According to r²SCAN, ZrV2Al5 [#139] has a volume of 16 Å3/atom.
According to SevenNet-0 (machine-learned potential), Ag2CdGeSe2Te2 [#42] has a volume of 30 Å3/atom.
According to HSE12s, Ca2GeAl [#63] has a volume of 24 Å3/atom.
At the r²SCAN+rVV10 level, ordered AgI0.8Cl0.2 [#160] shows a volume of 33 Å3/atom.
According to r²SCAN+rVV10, CsHgAsCl6 [#149] has a volume of 33 Å3/atom.
At the rVV10 level, Cu3Au-type Pd3Sn shows a volume of 17 Å3/atom. In experiments on it, the volume is 15.71 Å³/atom (diffraction).
At the r²SCAN level, Ag2BeSiSe4 [I-4] shows a volume of 22 Å3/atom.
According to r²SCAN+rVV10, RhZrTe4 [#11] has a volume of 28 Å3/atom.
At the r²SCAN level, PbZn3Se2STe [#8] shows a volume of 26 Å3/atom.
At the r²SCAN level, LiYbGaF6 [#163] shows a volume of 12 Å3/atom.
According to r²SCAN+rVV10, C11H9BrO4 [#4] has a volume of 10 Å3/atom.
According to MS0, ScMo2In4 [#139] has a volume of 20 Å3/atom.